Calculated properties

When orthorhombic Ca$_{2}$Fe$_{2}$O$_{7}$ (calcium iron oxide) (space group No. 74) is calculated with r2SCAN+U, the plasma energy ħω_p is 1.22 eV, the √⟨v_F²⟩ is 1.94 ×10⁵ m/s, the ρλ is 77.2 ×10⁻¹⁶ Ω m², the minimum unscreened plasma frequency is 0.97 eV, the ħω_p (max) is 1.46 eV and the resistivity–mean free path product along the best axis is 67.8 ×10⁻¹⁶ Ω m².
When trigonal ScGeIO$_{6}$ (space group No. 149) (on the lattice of ScPbIO6) is calculated with DFT-LDA, the median optical transition energy is 5.923 eV.
When holes in AuAlTe (space group C2/m) is calculated with r2SCAN+SOC (remark: The undoped crystal's own electrons and holes change the coefficient by 10 μV/K or more up to 10²⁰ per cm³ at 300 K, up to 10²⁰ at 600 K and up to 10²⁰ at 900 K, and the second set's often at heavier doping and lower temperature too. Those values, of which some even have their sign reversed, hang on the overlap, and on giving electrons and holes the same relaxation time. r2SCAN can close a real gap. HSE06 gives these bands no gap), the maximum PF/τ at 300 K is 3.6 ×10¹⁰ W/(m K² s), the maximum PF/τ at 600 K is 12 ×10¹⁰ W/(m K² s) and the maximum PF/τ at 900 K is 20 ×10¹⁰ W/(m K² s).
We ran DFT (r2SCAN) on cubic ordered Hg$_{0.25}$Cd$_{0.75}$S (space group No. 215) and found that its r²SCAN energy gap without spin-orbit interaction is 1.09 eV.
We ran TASK on the (100) surface plane of tetragonal HfIr$_{8}$ intermetallic (space group No. 139) (8.2 Å film) and found that its density of states within about 0.2 eV of the Fermi energy is 1.204 states/eV per atom.
We ran DFT (r2SCAN) on rhombohedral TiNbC$_{2}$ (titanium niobium carbide) (space group No. 166) and found that its D(E$_{F}$) is 0.30 per eV per atom.
We ran DFT (r2SCAN) on Nb4GeC2As (space group P-6m2) and found that its E$_{f}$ is -0.67 eV atom⁻¹.
When ZrNb2Te6 (space group C2/m) is calculated with rVV10, the density of states within about 0.2 eV of the Fermi energy is 0.566 states/eV per atom, the G$_{VRH}$ is 22.25 GPa, the isotropic Young's modulus in the Voigt–Reuss–Hill (VRH) scheme is 55.38 GPa and the Hill-averaged Poisson ratio is 0.244.
When conduction electrons in monoclinic MoO$_{3}$ (molybdenum oxide) (space group No. 7) is calculated with HSE06+SOC, the maximum PF/τ at 300 K is 7.8 ×10¹⁰ W/(m K² s), the maximum PF/τ at 600 K is 15 ×10¹⁰ W/(m K² s) and the maximum PF/τ at 900 K is 20 ×10¹⁰ W/(m K² s).
We ran r2SCAN+rVV10 on orthorhombic BaSrMnS$_{3}$ (barium strontium manganese sulfide) (space group No. 62) and found that its E$_{f}$ is -2.03 eV atom⁻¹.
We ran r2SCAN with HSE06 band edges on an In-for-Cd substitution in tetragonal Ag$_{2}$CdO$_{4}$ (silver cadmium oxide) (space group No. 88) (remark: further charges may be stable) and found that its unpaired-spin count for q = +1 is 0.00 and its unpaired-spin count for q = 0 is 1.
We ran r2SCAN+D4 on O'3-NiNaO$_{2}$ (space group No. 12) and found that its average volume per atom is 9.7 Å^3/atom. Measurements on it find a volume of 9.98 Å³/atom (diffraction).
When rhombohedral PbCr$_{3}$B$_{4}$O$_{12}$ (space group No. 155) is calculated with r2SCAN+U, the magnetisation μ$_{0M}$ is 0.47 T and the spin polarization of the density of states at the Fermi level is 97 %.
When trigonal CaYNi$_{2}$As$_{2}$ (calcium yttrium nickel arsenide) (space group No. 164) is calculated with DFT (r2SCAN), the 450 nm reflectance is 32 %, the 550 nm reflectance is 46 %, the 633 nm reflectance is 39 % and the 650 nm reflectance is 41 %.
We ran r2SCAN+rVV10 on monoclinic Y$_{6}$SiTe$_{5}$ (space group No. 12) and found that its average Bader volume of Y is 17.1 Å3, its average Bader volume of Si is 35.5 Å3 and its average Bader volume of Te is 40.7 Å3.
We ran DFT (r2SCAN) on LaCu3Ga2 (space group Cmmm) and found that its number of electrons in occupied 5d states per La atom is 2.4, its occupied La 5d band center relative to the Fermi level is -2.42 eV, its number of electrons in occupied 4f states per La atom is 0.2, its occupied La 4f band center relative to the Fermi level is -1.96 eV, its number of electrons in occupied 3d states per Cu atom is 9.7 and its occupied Cu 3d band center relative to the Fermi level is -3.21 eV.
We ran r2SCAN+rVV10 with HSE06 band edges on MgBe$_{2}$N$_{2}$ (0001) on top of ZnGa$_{2}$O$_{4}$ (111) and found that its valence band offset of MgBe$_{2}$N$_{2}$ with respect to ZnGa$_{2}$O$_{4}$ is 2.32 eV and its conduction band offset of MgBe$_{2}$N$_{2}$ with respect to ZnGa$_{2}$O$_{4}$ is 3.33 eV.
When Sc6NS5 (space group C2/m) is calculated with DFT (r2SCAN), the CIE 1976 lightness is 69, the a* value is 4, the b* is 41 and the colour coordinate C* (CIELAB) is 41.
When monoclinic Sr$_{4}$RhAg$_{2}$ intermetallic (space group No. 12) is calculated with DFT (r2SCAN), the imaginary part of the dielectric constant due to interband transitions at 0.5 eV is 48, the imaginary part of the dielectric constant due to interband transitions at 0.75 eV is 32, the imaginary part of the dielectric constant due to interband transitions at 1 eV is 25, the imaginary part of the dielectric constant due to interband transitions at 1.25 eV is 22, the imaginary part of the dielectric constant due to interband transitions at 1.5 eV is 15 and the imaginary part of the dielectric constant due to interband transitions at 2 eV is 9.9.
When the (010) surface of Li3TiF6 (space group C2/c) (ending in 3 Li over Li6F12) is calculated with r2SCAN+U, the γ$_{surf}$ is 0.50 J m⁻².
When a film of WC (11$\bar{2}$0) on BaAgSb (0001) is calculated with r2SCAN+rVV10, the closest atomic contact across the interface is 2.95 angstrom and the interface dipole Δ is 3.16 eV.
When a film of SrMg (100) on FePt (001) is calculated with r2SCAN+rVV10, the ideal work of separation (W$_{sep}$) is 3.42 J m⁻², the closest atomic contact across the interface is 2.52 angstrom and the junction contact potential is -1.70 eV.
We ran DFT (r2SCAN) on orthorhombic YAuZn intermetallic (space group No. 62) and found that its shortest Au–Zn distance is 2.62 angstrom and its shortest Y–Au distance is 3.01 angstrom.
We ran r2SCAN+rVV10 on amorphous Zn$_{0.7}$Ga$_{0.15}$Si$_{0.15}$O$_{x}$ (remark: a learned potential made the glass) and found that its mass per unit volume is 4.847 g/cm³, its E-modulus is 84.058 GPa, its average coordination number of the cations is 4.124, its mean bond length is 1.908 angstrom and its energy of formation from the elements is -1.914 eV atom⁻¹.